Experimental results

Y2Ti2O7 (Fd-3m, 88 atoms per cell, powder X-ray diffraction) by measurement -> unit cell volume 1027 Å³, or 11.67 Å³ per atom
TaCo2 (MgCu2 type (C15), Fd-3m, Z = 8, X-ray diffraction) by measurement -> unit cell volume 308.8 Å³, or 12.87 Å³ per atom
Al2ZnO4 (Fd-3m, 56 atoms per cell, powder X-ray diffraction) by measurement -> unit cell volume 527.8 Å³, or 9.43 Å³ per atom
BiTeBr (P3m1, 3 atoms per cell, 295 K, powder X-ray diffraction) by measurement -> unit cell volume 100.9 Å³, or 33.64 Å³ per atom
V2Pb3O8 (R-3m, hexagonal axes, Z = 3, diffraction) by measurement -> unit cell volume 634.6 Å³, or 16.27 Å³ per atom
ReO2 (Pbcn, 12 atoms per cell, diffraction) by measurement -> unit cell volume 124.9 Å³, or 10.41 Å³ per atom
UPt3 (P63/mmc, 8 atoms per cell, diffraction) by measurement -> unit cell volume 141 Å³, or 17.62 Å³ per atom
NiH10S2N4O8 (P-1, Z = 1, 293 K, diffraction) by measurement -> unit cell volume 212.8 Å³, or 8.51 Å³ per atom
K2ZrSi3O9 (wadeite, P63/m, Z = 2) by measurement -> unit cell volume 418.1 Å³, or 13.94 Å³ per atom
CaCO3 (R-3c, hexagonal axes, 30 atoms per cell, diffraction) by measurement -> unit cell volume 366.1 Å³, or 12.20 Å³ per atom
C5H4O4 (Cmcm, 52 atoms per cell, 150 K, diffraction) by measurement -> unit cell volume 540.2 Å³, or 10.39 Å³ per atom
Mo3Ir (A15, Pm-3n, Z = 2) by measurement -> unit cell volume 122.8 Å³, or 15.35 Å³ per atom
Cu2H14C5N2Cl4 (P212121, Z = 4, 293 K, diffraction) by measurement -> unit cell volume 1209 Å³, or 11.20 Å³ per atom
USbS (ZrSiS type, P4/nmm, Z = 2) by measurement -> unit cell volume 132.2 Å³, or 22.04 Å³ per atom
BiVO4 (I41/amd, Z = 4) by measurement -> unit cell volume 345.2 Å³, or 14.38 Å³ per atom
H13C6NO3 (Pna21, Z = 4, 293 K, diffraction) by measurement -> unit cell volume 757.8 Å³, or 8.24 Å³ per atom
La2Fe14B (tetragonal R2Fe14B, P42/mnm, Z = 4) by measurement -> unit cell volume 966.7 Å³, or 14.22 Å³ per atom
ErIr4B4 (CeCo4B4 type, P42/nmc, Z = 2) by measurement -> unit cell volume 212.9 Å³, or 11.83 Å³ per atom
La3(B3Ru4)2 (Fmmm, Z = 4, single crystal, 295 K, single-crystal X-ray diffraction) by measurement -> unit cell volume 956.9 Å³, or 14.07 Å³ per atom
Tl4ZrTe4 (R-3, R-3, hexagonal axes, 81 atoms per cell, X-ray diffraction) by measurement -> unit cell volume 2619 Å³, or 32.34 Å³ per atom
Sr2MnMoO6 (P21/c, 20 atoms per cell, diffraction) by measurement -> unit cell volume 256.2 Å³, or 12.81 Å³ per atom
CuH4Cl2O2 (Pmna, Z = 2, diffraction) by measurement -> unit cell volume 226.3 Å³, or 12.57 Å³ per atom
AgBiO3 (ilmenite-type, R-3, hexagonal axes, 30 atoms per cell, 296 K, neutron powder diffraction) by measurement -> unit cell volume 444.2 Å³, or 14.81 Å³ per atom
ZrMo2 (Fd-3m, 24 atoms per cell, diffraction) by measurement -> unit cell volume 430 Å³, or 17.92 Å³ per atom